HSE06 with spin–orbit coupling gives TlScS2 (No. 194) an intrinsic Seebeck coefficient at 900 K of 387 μV/K.

HSE06 predicts that AcPtBr (No. 164) has a calculated min. direct gap of 1.37 eV, a bandgap calculated with spin–orbit coupling (SOC) of 1.07 eV and a calculated minimum direct band gap with spin-orbit coupling of 1.32 eV.

r2SCAN gives Sc2YAlN4 (No. 156) a lowest ω_opt(Γ) (< 0 if imaginary) of 130.0 1/cm.

r2SCAN+U shifted to the HSE06 gap gives Ca2MoO4 (No. 61) an index of refraction for a-polarized light (589 nm) of 2.22, a refractive index n along [010] at λ = 589 nm of 2.26 and a real part of the refractive index for E ∥ c at 589 nm of 2.18.

HSE06 predicts that a Ni_Al center in Al5C3N (No. 194) (4f (1/3, 2/3, z) with z = 0.05) has a (0/−1) defect level above the top of the valence band of 0.36 eV, a (0/−1) defect level below the bottom of the conduction band of 1.96 eV, a (−1/−2) defect level above the top of the valence band of 1.37 eV and a (−1/−2) defect level below the bottom of the conduction band of 0.95 eV.

r2SCAN predicts that Sc6Zn5Ga (Cmmm) has a density of electronic states at ε_F of 0.75 per eV per atom.

r2SCAN predicts that the O 1s core level of NZP-type SrZr4(PO4)6 (reference: IrO2, in space group 136) has a core-level-to-VBM binding energy difference of 529.08 eV, a core-level shift of -0.92 eV, a core-level shift in the initial-state approximation of -3.63 eV and a BE shift due to core-hole screening of 2.71 eV.

r2SCAN+rVV10 predicts that AgGaSnS4 (No. 82) has a modulus of elasticity in shear of 16.6 GPa, a Young's modulus of 43.4 GPa, a Poisson's ratio of 0.31, a ρ of 4.26 g cm⁻³, a modulus of hydrostatic compression of 37.4 GPa and a universal anisotropy index (5G_V/G_R + K_V/K_R − 6) of 1.5.

r2SCAN+rVV10 predicts that MnTaTe4 (C2/m) has an E_exf of 22.0 meV Å⁻², an E_exfoliation of 94 meV atom⁻¹, a density of states D(E_F) of the free-standing layer of 0.38 per eV per atom, a monolayer WF of 4.86 eV and a monolayer total magnetic moment of 3.97 μB per formula unit.

r2SCAN predicts that cubic perovskite lead metagermanate has an average net Bader charge per Pb atom of 1.46 e, an average net Bader charge per Ge atom of 2.55 e and an average net Bader charge per O atom of -1.34 e.

HISS gives a neutral B_i center in Pt5ZnAs (No. 123) (28-atom host supercell) a N(E) within ~0.4 eV of E_F of 0.167 states/eV per atom.

PBEsol+D3 predicts that RbAu2AsS4 (No. 23) has a calculated electronic band gap of 1.41 eV.

r2SCAN+rVV10 gives La8Bi5Se (No. 82) a total magnetic moment per atom of 0.16 Bohr magnetons per atom.

PBEsol gives Sr2PdH4 (No. 139) (with the lattice vectors of Ca2PdH4) a bulk elastic modulus of 86 GPa.

r2SCAN predicts that Hf2TiC2 (No. 12) (remark: metallic, and in good metals electrons carry most of the heat) has a K/G of 1.41, a longitudinal sound velocity v_L of 5.98 km s⁻¹, a S-wave velocity V_S of 3.61 km s⁻¹, a mean acoustic wave velocity of 3.99 km s⁻¹, a Θ_D of 493 K and an amorphous limit of the lattice thermal conductivity of 1.3 W/m-K.

HSE06 gives the H_i–F_i pair in α-quartz silicon(IV) oxide a (+1/0) defect level above the top of the valence band of 0.11 eV, a (+1/0) defect level below the bottom of the conduction band of 7.67 eV, a (0/−2) defect level above the top of the valence band of 6.53 eV and a (0/−2) defect level below the bottom of the conduction band of 1.25 eV.

r2SCAN+U gives PdTiO2 (R-3m) a ρ of 6.35 g cm⁻³, an energy relative to competing phases of 323 meV atom⁻¹ and a density of states at the Fermi level of 0.08 per eV per atom.

r2SCAN gives Cs3K2HgF9 (No. 164) an electron effective mass for density of states calculations of 14 m_e, a N_C (300 K) of 1.3e+21 per cm³, an energy separation to the next conduction band of the same spin of 0.00 eV, an opposite-spin CB edge relative to the overall CB minimum of 4.64 eV, an effective mass of holes of 11 m_e and a DOS effective mass m*_DOS (holes) of 9.6 m_e.

r2SCAN gives Y3Rh8Pd (No. 160) a V_zz at the Pd nucleus of 1.31 ×10²¹ V/m², a η_Q(Pd) of 0.00, a magnitude of e²qQ/h at the Pd site of 20.8 MHz and a maximum palladium nuclear quadrupole resonance (NQR) frequency of 6.25 MHz.

r2SCAN gives CaY2Au2 (No. 127) an average volume of calcium atoms by Bader partitioning of 16.8 Å3, an average volume of yttrium atoms by Bader partitioning of 18.2 Å3 and an average volume of gold atoms by Bader partitioning of 37.9 Å3.

r2SCAN predicts that Ag8SnSe6 (Pmn21) has an electron effective mass along [010] of 0.086 m_e, a m_e*[001] of 0.097 m_e and a conduction-band effective mass along a of 0.11 m_e. In the lab, it shows an electron mass of 0.2 m_e (300 K, density-of-states mass from Seebeck and Hall data).

r2SCAN predicts that Ti3Au2Ga3 (No. 71) has a D(E_F) with spin-orbit interaction of 0.59 per eV per atom.

r2SCAN with spin–orbit coupling predicts that holes in Ba2AuAs (No. 225) (remark: The undoped crystal's own electrons and holes change the coefficient by 10 μV/K or more up to 10¹⁸ per cm³ at 600 K and up to 10¹⁹ at 900 K, and the second set's often at heavier doping and lower temperature too. Those values hang on the gap, and on giving electrons and holes the same relaxation time. r2SCAN usually makes a gap too narrow. HSE06 gives these bands a gap of 0.86 eV) has a Seebeck coefficient at 600 K and a carrier concentration of 1e+18 cm⁻³ of 653 μV/K, a Seebeck coefficient at 600 K and a carrier concentration of 1e+19 cm⁻³ of 468 μV/K, a Seebeck coefficient at 600 K and a carrier concentration of 1e+20 cm⁻³ of 279 μV/K and a Seebeck coefficient at 600 K and a carrier concentration of 1e+21 cm⁻³ of 127 μV/K.

PBEsol+SOC gives YZn2Al (No. 166) a N(E) within ~0.2 eV of E_F of 0.516 states/eV per atom and a mean Fermi speed of 6.145 10⁵ m/s.

r2SCAN+rVV10 gives orthorhombic BaCu2S2 a calculated electronic band gap of 1.28 eV. As measured, it has a band gap of 2.3 eV (α).

r2SCAN gives SrCuIn (No. 12) a room-temperature resistivity of 32.8 micro-ohm cm.

r2SCAN gives BaCaSn2O6 (No. 44) (remark: without LO-TO splitting) a top zone-centre optical mode of 745 1/cm.

r2SCAN gives Rb2Cd2AsBi (No. 99) a bulk elastic modulus of 23 GPa.

r2SCAN predicts that BaRuAgP (P4/nmm) has a 5p-projected electron count per Ba site in the occupied bands of 6.0, a DOS-weighted average of E − E_F over occupied Ba 5p states of -14.20 eV, a 4d-projected electron count per Ru site in the occupied bands of 7.6, a DOS-weighted average of E − E_F over occupied Ru 4d states of -2.93 eV, a 4d-projected electron count per Ag site in the occupied bands of 9.9 and a DOS-weighted average of E − E_F over occupied Ag 4d states of -4.78 eV.

r2SCAN predicts that the (1 1 1) MgAg2In surface (No. 225) (terminated by half a layer of Ag over Mg) has a workfunction of 3.85 eV.

r2SCAN+rVV10 predicts that kaolinite (Al2Si2O5(OH)4) has a modulus of elasticity in shear of 28.7 GPa, a Young's modulus of 75.7 GPa, a Poisson's ratio of 0.32, a ρ of 2.65 g cm⁻³, a modulus of hydrostatic compression of 64.1 GPa and a universal anisotropy index (5G_V/G_R + K_V/K_R − 6) of 8.3. Experiment gives Al2Si2O5(OH)4 (P1) a shear modulus of 19.7 GPa (kaolinite), a Young's modulus of 51.97 GPa (kaolinite), a Poisson's ratio of 0.319 (kaolinite), a density of 2.65 g/cm³ (kaolinite, given as specific gravity) and a bulk modulus of 66.39 GPa (powder, synchrotron X-ray diffraction in a diamond anvil cell to 3 GPa).

r2SCAN+U predicts that Mg2FeO4 (Fd-3m) has a V_zz at the Mg nucleus of 0.25 ×10²¹ V/m², a η_Q(Mg) of 0.00, a magnitude of e²qQ/h at the Mg site of 1.21 MHz, a maximum magnesium nuclear quadrupole resonance (NQR) frequency of 0.364 MHz, a V_zz at the Fe nucleus of 0.00 ×10²¹ V/m² and a V_zz at the O nucleus of 5.94 ×10²¹ V/m².